Within r2SCAN meta-GGA, MoFe$_2$Pt in I$\bar{4}$m2 (remark: doubtful) is found to have a magnetization M of 0.97 Bohr magnetons per atom.
O$_{F}$ in Hg$_2$(AsO$_4$)F in C2/c was studied in r2SCAN with HSE06 band edges, where its unpaired electron number in the q = +1 state equals 2, its unpaired electron number in the q = 0 state equals 1 and its unpaired electron number in the q = -1 state equals 0.00.
Ba$_3$Si$_2$O$_7$ in R$\bar{3}$c was studied in r2SCAN meta-GGA, where its B$_0$ equals 50 GPa.
Ta3GaSi in Cmmm was studied in the Boltzmann equation for a metal (on r2SCAN's electron-phonon coupling, with PBEsol's spin-orbit correction), where its electronic mean free path ℓ at T = 300 K from r²SCAN, with any spin–orbit coupling correction included equals 8.4 nm, its r2SCAN electron-phonon resistivity at 300 K, SOC-corrected where applicable equals 43.58 μΩ-cm, its r2SCAN square-wire resistivity ρ (w = 8 nm, T = 300 K, any SOC correction included) equals 75.3 μΩ-cm, its electron Drude lifetime τ$_D$ at T = 300 K from r2SCAN, with spin–orbit correction if any equals 17.1 fs, its ratio of the largest to the smallest principal resistivity equals 1.23 and its intrinsic (phonon-limited) resistivity along the easy transport direction at 300 K equals 40.16 μΩ-cm.
Within DFT-LDA, Cu6GaGe in P-6m2 is found to have a near-Fermi-level density of states (DOS, window half-width ≈ 0.2 eV) of 0.305 states/eV per atom.
Within r2SCAN meta-GGA, Hf3O3N2 in Cm (at 600 K) is found to have a lattice thermal conductivity along the a axis within a single 100 nm grain of 3.1 W m⁻¹ K⁻¹, a κ$_L$ along b in a single 100 nm grain of 5.0 W m⁻¹ K⁻¹ and an intragrain lattice thermal conductivity along c for a grain size of 100 nm of 4.9 W m⁻¹ K⁻¹.
Within r2SCAN+rVV10 shifted to the HSE06 gap, TlPb2LaS4 in P2/m is found to have a calculated onset–gap separation (E$_{onset}$ − E$_{gap}$) of 0.33 eV, a threshold energy for direct absorption of 10 per micrometer of 2.44 eV, a linear absorption coefficient (direct transitions, 589 nm) of 6.0 per μm and a theoretical maximum power conversion efficiency of a 0.5 μm thick solar cell from direct absorption of 25.8 %.
La5MgZn6 in Immm was studied in r2SCAN meta-GGA, where its elastic stiffness C44 equals 27.5 GPa, its elastic stiffness C55 equals 14.7 GPa and its elastic stiffness C66 equals 35.8 GPa.
Within r2SCAN meta-GGA, Ba3Ir2O9 in R-3c is found to have a Ba 5p PDOS per atom integrated over occupied states of 5.9, a band center ε_5p − E$_{VBM}$ of occupied Ba states of -11.34 eV, an Ir 5d PDOS per atom integrated over occupied states of 6.1, a band center ε_5d − E$_{VBM}$ of occupied Ir states of -4.92 eV, an O 2p PDOS per atom integrated over occupied states of 5.0 and a band center ε_2p − E$_{VBM}$ of occupied O states of -3.05 eV.
LaPdSb$_2$ in P4/nmm was studied in DFT (PBEsol), where its cell volume per atom equals 24.8 Å³/atom.
GeFe$_2$O$_4$ in Fd$\bar{3}$m ((111) biaxial strain, ε = -1%) was studied in r2SCAN meta-GGA (remark: doubtful: the run may have ended in a false, metastable or unconverged electronic or spin state), where its near-Fermi-level density of states (DOS, window half-width ≈ 0.4 eV) equals 0.421 states/eV per atom, its largest atomic spin magnetic moment equals 3.692 μB, its energy relative to the unstrained structure equals 5.981 meV atom⁻¹ and its ⟨σ$_∥$⟩ (tension positive) equals -1.854 GPa. Experiment gives unstrained GeFe2O4 (Fd-3m) an ordered moment of 4.05 μB (for Fe, 1.8 K, neutron powder diffraction).
La$_5$Co$_2$Sn in I4/mcm was studied in r2SCAN meta-GGA, where its abs(m$_{spin}$) on Co (SOC) equals 1.15 μB.